Compound, Symmetry, System, observed, Theory, Remark, Result
ScPt2In7, I4/mmm, -, -, r²SCAN, -, optical absorption per unit volume of a small spherical particle in water between 400 and 700 nm 14 μm²/μm³; optical absorption per unit volume of a small spherical particle in water between 700 and 1350 nm 4.5 μm²/μm³
PuZnPO, #166, -, -, r²SCAN, -, hull distance 0.0 meV/atom; atomization energy per atom 4.62 eV per atom; density 8.55 g/cm^3; formation enthalpy with spin-orbit coupling -1.862 eV per atom
NdSI, R-3m, -, -, r2SCAN+rVV10, -, number of 5d electrons per neodymium atom in filled states 1.8; number of 3p electrons per sulfur atom in filled states 4.7; S 3p-band center vs. VBM (occupied states) -1.93 eV; number of 5p electrons per iodine atom in filled states 5.3; I 5p-band center vs. VBM (occupied states) -1.59 eV
Rb3BiSb2O6, #164, -, -, r²SCAN, -, average Rb Bader charge 0.84 e; average Bi Bader charge 2.06 e; average Sb Bader charge 1.71 e; average O Bader charge -1.33 e
germanium/Si1−xGex (x = 0.625) heterostructure (substrate: Ge(001)), -, -, -, HSE06 with spin–orbit coupling, -, E_c(Si0.375Ge0.625) - E_c(Ge) -0.217 eV; E_v(Ge) - E_v(Si0.375Ge0.625) 0.220 eV; calculated bandgap of Ge 0.716 eV; calculated bandgap of Si0.375Ge0.625 0.719 eV
NiRu2Ga3, #65, -, -, r²SCAN, -, optical absorption per unit volume of a small spherical particle in water between 400 and 700 nm 16 μm²/μm³; optical absorption per unit volume of a small spherical particle in water between 700 and 1350 nm 6.2 μm²/μm³
Ce3Ta2N6, #139, -, -, r²SCAN, -, total spin moment M_spin with spin–orbit coupling (SOC) 3.07 μB per formula unit
NiRhPd6, #123, -, -, r2SCAN with spin–orbit coupling, -, magnetic polarization J (spin only) 0.48 T
Rb4Cu3HgF12, #229, -, -, r²SCAN, -, magnitude of the Cu spin magnetic moment with spin-orbit coupling 0.76 Bohr magnetons; total spin moment M_spin with spin–orbit coupling (SOC) 2.99 μB per formula unit
wurtzite BeTe, P63mc, -, "BeTe (F-43m): electronic permittivity = 6.9, refractive index = 2.65 (at 589 nm)", HSE06, -, electronic dielectric constant 6.73; real part of the refractive index 2.60; linear birefringence 0.035; electronic zero-frequency reflectivity R(0) 0.197; electronic polarisability 7.10 Å³ per formula unit
NbPd7, #139, -, -, r²SCAN, -, average Bader volume of Nb 12.4 Å³; average Bader volume of Pd 15.5 Å³
TiMnPtAl, F-43m, -, -, r²SCAN, signs depend on the cell's orientation, piezoelectric matrix element e14 (stress-charge form) -1.43 C/m2
Sc2OSe2, #72, -, -, r²SCAN, -, second-order elastic constant C11 140 GPa; second-order elastic constant C12 77.9 GPa; second-order elastic constant C13 57.7 GPa; second-order elastic constant C22 208 GPa; second-order elastic constant C23 57.1 GPa; second-order elastic constant C33 158 GPa
Rh4Si3Sb, Pm, -, -, r²SCAN, -, Rh 4d projected DOS at the Fermi level (states/eV per Rh atom) 0.22; Si 3p projected DOS at the Fermi level (states/eV per Si atom) 0.13; Sb 5s projected DOS at the Fermi level (states/eV per Sb atom) 0.018; Sb 5p projected DOS at the Fermi level (states/eV per Sb atom) 0.15
ErYCu2O4, #164, -, -, r²SCAN, -, nearest-neighbour Cu–O distance 1.81 angstrom; nearest-neighbour Er–O distance 2.26 angstrom; nearest-neighbour Y–O distance 2.27 angstrom
Nb2Re2S7Te, Pm, -, -, r2SCAN+D3(BJ), -, K_0 54 GPa
C19H14Cl2O2, #2, -, -, r2SCAN+rVV10, -, energy offset between the first and second valence bands 0.01 eV
La2Au3Zn2, #63, -, -, r²SCAN, -, Drude plasma energy ħΩ_p 3.28 eV; Fermi-surface rms average of v_F 3.98 ×10⁵ m/s; ρ_0λ product 19.8 ×10⁻¹⁶ Ω m²; lowest free-carrier plasma energy 2.08 eV; maximum plasma energy ħω_p 4.42 eV; ρλ product along the best axis 11.8 ×10⁻¹⁶ Ω m²
Hf5MoSi4, #83, -, -, r²SCAN, -, K_0 165 GPa
La4Zn3Bi8, #121, -, -, r2SCAN+rVV10, -, K_0 55 GPa
"Pnma SrCaSi(100) on R-3c Al2O3(01-12), fit 2", -, -, -, r2SCAN+rVV10 with HSE06 band edges, -, E_v(SrCaSi) - E_v(Al2O3) 4.34 eV; E_c(SrCaSi) - E_c(Al2O3) -3.02 eV
La2In2TeSe3, #6, -, -, optPBE-vdW, -, softest optical mode frequency at q = 0 (negative if unstable) 31.69 cm⁻¹
MgS1−xTex (x = 0.1875)/Zn0.75Cd0.25S0.375Te0.625 heterostructure (substrate: InP(001)), -, -, -, HSE06 with spin–orbit coupling, -, E_c(Zn0.75Cd0.25S0.375Te0.625) - E_c(MgS0.8125Te0.1875) -0.498 eV; E_v(MgS0.8125Te0.1875) - E_v(Zn0.75Cd0.25S0.375Te0.625) -1.122 eV; calculated bandgap of MgS0.8125Te0.1875 3.276 eV; calculated bandgap of Zn0.75Cd0.25S0.375Te0.625 1.657 eV
K2UGeTe4, #10, -, -, r2SCAN+rVV10, -, hull distance 38 meV/atom; atomization energy per atom 3.65 eV per atom; density 5.39 g/cm^3; formation enthalpy with spin-orbit coupling -0.905 eV per atom
Ba4AgAu, #123, -, -, r²SCAN, -, Drude plasma energy ħΩ_p 2.87 eV; Fermi-surface rms average of v_F 3.98 ×10⁵ m/s; ρ_0λ product 25.4 ×10⁻¹⁶ Ω m²; lowest free-carrier plasma energy 2.70 eV; maximum plasma energy ħω_p 2.95 eV; ρλ product along the best axis 24.1 ×10⁻¹⁶ Ω m²
CaFe2O4-type CaGa2O4, -, -, -, r2SCAN+rVV10, without LO-TO splitting, highest optical phonon frequency at Γ 682 cm⁻¹
Ag2AlBSe4, #82, -, -, r²SCAN, -, vibrational contribution to the free energy at 50 K 36 meV/atom; vibrational contribution to the free energy at 100 K 31 meV/atom; vibrational contribution to the free energy at 200 K 9 meV/atom; vibrational contribution to the free energy at 298 K -22 meV/atom; vibrational contribution to the free energy at 600 K -161 meV/atom; vibrational contribution to the free energy at 1000 K -403 meV/atom
BaPd2S4, P21/m, "(001) surface, ending in half a plane of Ba2S2 over S", -, r²SCAN, -, outward displacement of the outermost S atoms relative to the slab centre 0.00 angstrom; outward displacement of the outermost Ba atoms relative to the slab centre -0.68 angstrom
C12H12S4, #14, -, -, SCAN, -, effective mass of electrons 2.89 mₑ
SrRhZn, #187, -, -, vdW-DF, -, density of states within about 0.2 eV of the Fermi energy 0.364 states/eV per atom; avg. Fermi velocity v_F 6.661 10⁵ m/s
Ti3TaN4(110) slab, #221, terminated by half a layer of Ti2N2 over TiTaN2, -, r²SCAN, -, direction-averaged surface stress (tensile positive) 3.2 N/m
CuHg2GaSe3S, Cm, Cm order with 50% unlike pairs, -, PBEsol, -, V/N 24 Å³ per atom